Task: estimate the DD-PBE0 result for CBr4 (Fdd2).
Answer: calculated direct band gap 5.221 eV

Task: estimate the HSE06 hybrid DFT result for rhombohedral Zn3Mg2SSe4 (R3m, No. 160) ((10-10) biaxial strain, ε = -0.8%).
Answer: calculated direct band gap 2.648 eV, strain energy per atom 0.959 meV atom⁻¹ and mean in-plane stress (negative in compression) -0.814 GPa

Q: What does DFT (PBEsol) give for orthorhombic NbK3Se2Te2 (Fmm2, No. 42)?
A: The calculated direct band gap is 1.210 eV.

Q: What does HSE06 hybrid DFT give for rhombohedral BiInRb2Br6 (R3, No. 146)?
A: The calculated direct band gap is 2.264 eV and the hole effective mass (harmonic mean over directions) is 0.262 mₑ.

Q: What does RS-DDH give for orthorhombic AlCsS2 (Ama2, No. 40)?
A: The calculated direct band gap is 5.595 eV.

Q: What does HSE06 hybrid DFT give for rhombohedral HGaO2 (R3m, No. 160)?
A: The calculated direct band gap is 5.787 eV.
In experiments on HGaO2 (Pnma), the band gap is 5.27 eV (film).

Q: What does HSE03 give for half-Heusler IrZrSb ((001) biaxial strain, ε = -3.6%)?
A: The calculated direct band gap is 2.312 eV.
Experiment gives unstrained IrZrSb (F-43m) a smallest direct gap of 1.9 eV (powder, diffuse reflectance).

Q: What does r2SCAN+D3(BJ) give for triclinic Sn6H16O4P2 (P-1, No. 2) ((100) biaxial strain, ε = -0.75%)?
A: The calculated direct band gap is 2.954 eV.

Q: What does HSE06+D3(BJ) give for trigonal SnTiZrS6 (P3m1, No. 156) (in the unit cell of ZrTiSnSe6)?
A: The calculated direct band gap is 1.411 eV.

Q: What does MS2 give for trigonal Cu2CaSe2 (P-3m1, No. 164)?
A: The calculated direct band gap is 0.859 eV.

Q: What does WC give for ScSnF5 (Immm)?
A: The calculated direct band gap is 3.846 eV.

Task: estimate the HSE06+D3(BJ) result for monoclinic Sc2SSeTe (Pm, No. 6).
Answer: calculated direct band gap 1.085 eV and hole effective mass (harmonic mean over directions) 0.397 mₑ

Task: estimate the TM result for trigonal CdLiKS2 (P3m1, No. 156).
Answer: calculated direct band gap 1.723 eV

Q: What does HISS give for monoclinic ordered Ga0.5Sc0.5N (C2/m, No. 12)?
A: The calculated direct band gap is 3.209 eV.

Task: estimate the DFT (PBEsol) result for rhombohedral SrAg2GeCl6 (R3, No. 146).
Answer: calculated direct band gap 2.738 eV

Q: What does HSEsol+SOC give for NaRhS2 (R3m)?
A: The calculated direct band gap is 2.128 eV and the hole effective mass (harmonic mean over directions) is 1.498 mₑ.

Q: What does r2SCAN0 give for orthorhombic MgCu2Cl4 (Aem2, No. 39) (at a pressure of 1 GPa)?
A: The calculated direct band gap is 3.933 eV.

Task: estimate the HSE06+D3(BJ) result for orthorhombic C2H6Cl5TaS (Cmc21, No. 36).
Answer: calculated direct band gap 3.575 eV and hole effective mass (harmonic mean over directions) 5.623 mₑ

Q: What does HSE12 give for tetragonal CuNa4RbO2Se (P4/mmm, No. 123)?
A: The calculated direct band gap is 2.950 eV, the hole effective mass (harmonic mean over directions) is 0.720 mₑ, the GH is 16.30 GPa, the E_VRH is 42.26 GPa, the elastic constant C11 is 57.50 GPa and the elastic constant C12 is 24.05 GPa.

Q: What does r2SCAN+rVV10 give for CuPt-ordered In0.5Al0.5P (at a pressure of 4 GPa)?
A: The calculated direct band gap is 2.400 eV.
As measured, In0.5Al0.5P (alloy, F-43m) has a smallest direct gap of 2.69 eV (film, 5 K).

Task: estimate the HSEsol result for tetragonal TlHSe (I4mm, No. 107) (in the unit cell of CsHSe).
Answer: calculated direct band gap 2.522 eV

Task: estimate the HSE06 hybrid DFT result for orthorhombic SnCu2SSe2 (Cmc21, No. 36).
Answer: calculated direct band gap 0.486 eV

Q: What does DFT (PBEsol) give for TaNbO5 (Cm) (+3% shear strain between [001] and [010])?
A: The calculated direct band gap is 2.977 eV.

Q: What does HSE06 hybrid DFT give for tetragonal GaInCu2Te4 (I-4, No. 82) ((110) biaxial strain, ε = +2.25%)?
A: The calculated direct band gap is 0.951 eV, the strain energy per atom is 8.537 meV atom⁻¹ and the mean in-plane stress (negative in compression) is 2.034 GPa.
In the lab, GaInCu2Te4 (alloy, I-42d) shows a band gap of 1.27 eV (film, optical absorption).